{"formula": "K5MnH8", "sg": "Cmmm", "xc": "r²SCAN", "volume per atom [Å³/atom]": 20.5}
{"formula": "Pd₄Pt₄Au", "sg": "I4/mmm", "xc": "r²SCAN", "volume per atom [Å³/atom]": 15.4}
{"formula": "MgIn₂", "sg": "I4/mmm", "case": "+1.5% uniaxial strain along [110]", "xc": "vdW-DF-cx", "volume per atom [Å³/atom]": 24.2}
{"formula": "Hf4Pt4AlInSb2", "sg": "I-4", "xc": "r²SCAN", "volume per atom [Å³/atom]": 20.8}
{"formula": "LiCdCl₃", "sg": "P2₁/m", "xc": "r2SCAN+rVV10", "volume per atom [Å³/atom]": 21.9}
{"formula": "Lu₂HgO₄", "sg": "C2/m", "xc": "r²SCAN", "volume per atom [Å³/atom]": 14.0}
{"formula": "NbAuZn", "sg": "I4mm", "xc": "r²SCAN", "volume per atom [Å³/atom]": 16.2}
{"formula": "Mo₃RuBe₈", "sg": "P3m1", "xc": "r²SCAN", "volume per atom [Å³/atom]": 10.1}
{"formula": "Cu₂SiTe₃", "sg": "Cc", "xc": "r2SCAN+rVV10", "volume per atom [Å³/atom]": 25.6}
{"formula": "AlP", "sg": "P63/mmc", "xc": "GGA-PBEsol", "volume per atom [Å³/atom]": 19.4}
{"formula": "Ni₅As₂", "sg": "P6₃cm", "expt.": "volume = 11.98 Å³/atom (diffraction)", "xc": "r²SCAN", "volume per atom [Å³/atom]": 11.7}
{"formula": "BaTa2O6", "sg": "P-31m", "case": "+3% biaxial strain in the (11-20) plane", "xc": "SevenNet-l3i5 (machine-learned potential)", "volume per atom [Å³/atom]": 16.7}
{"formula": "Y2Ag2Ge3", "sg": "Cmcm", "xc": "r²SCAN", "volume per atom [Å³/atom]": 20.3}
{"formula": "KCuS", "sg": "P-6m2", "xc": "PET-OMat-S (machine-learned potential)", "volume per atom [Å³/atom]": 22.0}
{"formula": "Li₂TlBi", "sg": "Fm-3m", "xc": "r2SCAN+rVV10", "volume per atom [Å³/atom]": 22.4}
{"formula": "LiTi(CN2)2", "sg": "Pbcn", "xc": "r²SCAN", "volume per atom [Å³/atom]": 10.6}
{"formula": "ZrPd₂", "sg": "Fddd", "xc": "GGA-PBEsol", "volume per atom [Å³/atom]": 16.6}
{"formula": "Cu2GaAlSe2S2", "sg": "C2", "xc": "r²SCAN", "volume per atom [Å³/atom]": 20.0}
{"formula": "Ca₂Pt₇Al₁₂", "sg": "P-6", "xc": "r²SCAN", "volume per atom [Å³/atom]": 16.9}
{"formula": "Ba3Ti2O7", "sg": "I4/mmm", "xc": "r²SCAN", "volume per atom [Å³/atom]": 14.3}
{"formula": "indium antimonide", "sg": "Pmna", "case": "-1.5% uniaxial strain along [001]", "expt.": "unstrained InSb (F-43m): volume = 33.98 Å³/atom (diffraction)", "xc": "r²SCAN", "volume per atom [Å³/atom]": 28.0}
{"formula": "Hf4Pb2C3", "sg": "C2/m", "case": "no spin", "xc": "r²SCAN", "volume per atom [Å³/atom]": 17.4}
{"formula": "AgS2", "sg": "P2/c", "xc": "r²SCAN", "volume per atom [Å³/atom]": 20.9}
{"formula": "ScTi₂Pd₉", "sg": "P4/mmm", "xc": "r²SCAN", "volume per atom [Å³/atom]": 15.1}
{"formula": "Ba₃NiSb₂O₉", "sg": "P-3m1", "expt.": "Ba3NiSb2O9 (P63mc): volume = 14.15 Å³/atom (diffraction)", "xc": "r2SCAN+U", "volume per atom [Å³/atom]": 13.6}
{"formula": "VN₃S₂Br₂", "sg": "P-1", "xc": "r2SCAN+rVV10", "volume per atom [Å³/atom]": 20.4}
{"formula": "ordered LiIn₀.₅Ga₀.₅Te₂", "sg": "I-4", "case": "at 8 GPa", "xc": "HSE", "volume per atom [Å³/atom]": 26.1}
{"formula": "Rb₂AuBr₇", "sg": "I4/mmm", "xc": "GGA-PBEsol", "volume per atom [Å³/atom]": 34.6}
{"formula": "GaAl2BAs4", "sg": "P3m1", "xc": "HSE", "volume per atom [Å³/atom]": 20.6}
{"formula": "Y4SiGe3", "sg": "Cm", "xc": "PET-OMat-S (machine-learned potential)", "volume per atom [Å³/atom]": 22.6}
{"formula": "Sr₂Mn₂BiSbH₂", "sg": "P4mm", "xc": "HSE", "volume per atom [Å³/atom]": 22.6}
{"formula": "Cs₃VO₂(SO₄)₂", "sg": "P2/c", "xc": "r²SCAN", "volume per atom [Å³/atom]": 19.9}